Table 3. Ionization energy of some elements
Element	IE (eV)
boron	8.30
carbon	11.26
nitrogen	14.53
oxygen	13.62
fluorine	17.42
neon	21.56